DFT results

## CeFeO3 (space group Pnma)
r2SCAN+U results
EFG Vzz (Fe): -0.52 ×10²¹ V/m²
(Vxx − Vyy)/Vzz at the Fe site: 0.88

## CrGeTe3 (CGT) (space group R-3)
r2SCAN+rVV10 results
net spin moment: 0.60 μB per atom
measured: saturation moment per atom = 0.6 μB (layered van der Waals honeycomb, single crystal, 2 K, isothermal magnetization)

## fluorite-type cobalt disilicide
rev-vdW-DF2 results
formation energy: -0.46 eV per atom
measured: formation enthalpy = -24.6 kcal/mol (298 K)

## HfNa2I6 (space group R-3), 2D sheet, layer count 2
r2SCAN+D3(BJ) results
energy of cleavage: 0.19 J m⁻²

## Lu2SrH4O2 (space group I4/mmm)
HSE06 hybrid DFT results
theoretical smallest direct band-gap energy Eg,dir: 2.81 eV

## HfBa2O4 (space group I4/mmm), K substitutional on Ba, in the growth environment that most promotes this defect
r2SCAN with HSE06 band edges results
midgap formation energy: -0.60 eV

## ordered Cs0.5K0.5C4N3 (space group Cm)
DFT (PBEsol) results
average high-frequency dielectric constant: 2.303
direction-averaged n(0): 1.518

## Ga4Cu2PdBa (space group R-3m)
r2SCAN meta-GGA results
Fermi-level density of states: 0.35 per eV per atom